According to r²SCAN, YSc₂Ge₄ in Immm has a lowest q = 0 optical phonon frequency ν_opt (minus sign if imaginary) of 47.74 cm^-1.

At the GGA-PBEsol level, CuScS2 in I-42d (+3.38% shear strain between [001] and [110]) shows a lowest q = 0 optical phonon frequency ν_opt (minus sign if imaginary) of 57.39 cm^-1, a mean high-frequency relative permittivity of 8.701 and a polarization-averaged long-wavelength refractive index of 2.950.

According to GGA-PBEsol, ScBS₃ in C2/m has a lowest q = 0 optical phonon frequency ν_opt (minus sign if imaginary) of 120.7 cm^-1.

At the r²SCAN level, aluminum tantalate in P2/c shows a lowest q = 0 optical phonon frequency ν_opt (minus sign if imaginary) of 122.4 cm^-1, an average κL at 300 K of 11.67 W/mK and a mean phonon thermal conductivity κph at 300 K, excluding phonon-isotope scattering of 11.68 W/mK. Measurements on AlTaO4 (C2/m) find a thermal conductivity of 3.9 W/(m K) (polycrystal, 94.5% dense, 298 K, laser flash with DSC heat capacity).

According to MACE-MPA-0 (machine-learned potential), TaVCo₂Sb₂ in P-4m2 has a lowest q = 0 optical phonon frequency ν_opt (minus sign if imaginary) of 96.52 cm^-1.

At the HSE06 level, ZnCdSn₂P₃As in P1 (+2% (001) biaxial strain, out-of-plane dimension fixed) shows a lowest q = 0 optical phonon frequency ν_opt (minus sign if imaginary) of 70.00 cm^-1.

According to LDA, Ba₂IrH₅ in I4mm has a lowest q = 0 optical phonon frequency ν_opt (minus sign if imaginary) of 89.02 cm^-1.

According to r²SCAN, α-cadmium sulfate in Pmn2₁ has a lowest q = 0 optical phonon frequency ν_opt (minus sign if imaginary) of 63.83 cm^-1.

At the GGA-PBEsol level, hcp Au in P63/mmc (-1% uniaxial strain along [11-20]) shows a lowest q = 0 optical phonon frequency ν_opt (minus sign if imaginary) of 36.17 cm^-1.

At the r²SCAN level, Sn₅Ge₄Si₃ in P3m1 shows a lowest q = 0 optical phonon frequency ν_opt (minus sign if imaginary) of 29.78 cm^-1.

At the SG4 level, KGeP in R3m shows a lowest q = 0 optical phonon frequency ν_opt (minus sign if imaginary) of 96.87 cm^-1.

According to r²SCAN, cadmium germanium nitride in I-42d has a lowest q = 0 optical phonon frequency ν_opt (minus sign if imaginary) of 118.4 cm^-1.

According to SevenNet-l3i5 (machine-learned potential), PdIrGe₂ in Pmc2₁ has a lowest q = 0 optical phonon frequency ν_opt (minus sign if imaginary) of 58.71 cm^-1.

At the GGA-PBEsol level, La₃In₂ in Immm (-2.4% (010) biaxial strain) shows a lowest q = 0 optical phonon frequency ν_opt (minus sign if imaginary) of -34.26 cm^-1.

According to LDA, L12 Pt₃Ag in Pm-3m has a lowest q = 0 optical phonon frequency ν_opt (minus sign if imaginary) of 126.6 cm^-1.

At the Tersoff (force field) level, GeSi3 in I-42d (-1.5% uniaxial strain along [100]) shows a lowest q = 0 optical phonon frequency ν_opt (minus sign if imaginary) of 187.3 cm^-1.

At the HSE06 level, ZrCo2Sb2 in I4/mmm shows a lowest q = 0 optical phonon frequency ν_opt (minus sign if imaginary) of 69.50 cm^-1.

At the GGA-PBEsol level, Sr₂MgZn in P4mm shows a lowest q = 0 optical phonon frequency ν_opt (minus sign if imaginary) of 57.30 cm^-1, a phonon contribution to the basal-plane electrical resistivity at 300 K of 38.83 μΩ·cm, a ρc (phonon-limited, 300 K) of 37.88 μΩ·cm, an electron-phonon coupling constant λ of 0.434 and an electronic mean free path at T = 300 K of 5.983 nm.

At the GGA-PBEsol level, GdAgO2 in R-3m shows a lowest q = 0 optical phonon frequency ν_opt (minus sign if imaginary) of 81.12 cm^-1.

According to MACE-MPA-0 (machine-learned potential), MgBePH in P3m1 has a lowest q = 0 optical phonon frequency ν_opt (minus sign if imaginary) of 140.9 cm^-1.

At the PET-OMat-S (machine-learned potential) level, GaAl3N2Sb2 in P3m1 shows a lowest q = 0 optical phonon frequency ν_opt (minus sign if imaginary) of -34.43 cm^-1.

At the SevenNet-0 (machine-learned potential) level, NbMo₃CN in Imm2 shows a lowest q = 0 optical phonon frequency ν_opt (minus sign if imaginary) of 97.71 cm^-1.

According to PET-MAD-S 1.6 (machine-learned potential), Ga₄AlN₅ in I-4m2 has a lowest q = 0 optical phonon frequency ν_opt (minus sign if imaginary) of 133.8 cm^-1.

At the LDA level, 2H-niobium diselenide in P6₃/mmc (+3% (0001) biaxial strain) shows a lowest q = 0 optical phonon frequency ν_opt (minus sign if imaginary) of 16.93 cm^-1.